Computed values

compound & symmetry & system & functional & result & lab value \\
\hline
Hf₂Ti₄C₃P₃ & C2/c & - & r²SCAN & ρ × λ (worst axis) 34.8 ×10⁻¹⁶ Ω m² & - \\
Sn₂Se₂S & Cmc2₁ & - & r2SCAN+rVV10 & free-carrier plasma energy without interband screening 4.02 eV; smallest principal Drude plasma energy ħω_p 2.66 eV; lowest plasmon energy 17.16 eV; solar-weighted absorptance of an optically thick sample 54 %; daylight transmittance of a 10 nm film 37 %; bandwidth of hyperbolic dispersion 0.59 eV & - \\
tribarium silicate & I4/mcm & - & r2SCAN, on the structure from r2SCAN0, of the electrons alone, at long wavelengths & r2SCAN refractive index 1.887; optical birefringence from the r2SCAN functional 0.012 & - \\
I4̄2m Ag₂BaGeS₄(100)/R3̄m NaTmS₂(0001) interface & - & - & r2SCAN+rVV10 & ideal work of separation (W_sep) 0.299 J m⁻²; shortest nearest-neighbor distance across the interface 2.91 Å; interface dipole Δ 1.19 eV & - \\
Cs₃KSnO₄ & P2₁/c & - & r²SCAN & net spin moment 0.0 μB/atom & - \\
rock-salt SrO & Fm-3m & +1.6% biaxial strain in the (001) plane & LDA & cell volume per atom 17 Å^3/atom & unstrained SrO (Fm-3m): volume = 17.18 Å³/atom (diffraction) \\
Co₂AlGe₂ & P3̄m1 & -2% biaxial strain in the (0001) plane & PET-OMat-S (machine-learned potential) & cell volume per atom 13 Å^3/atom & - \\
LaSiAl3 & I4mm & - & LDA & E_f -0.4 eV/atom & - \\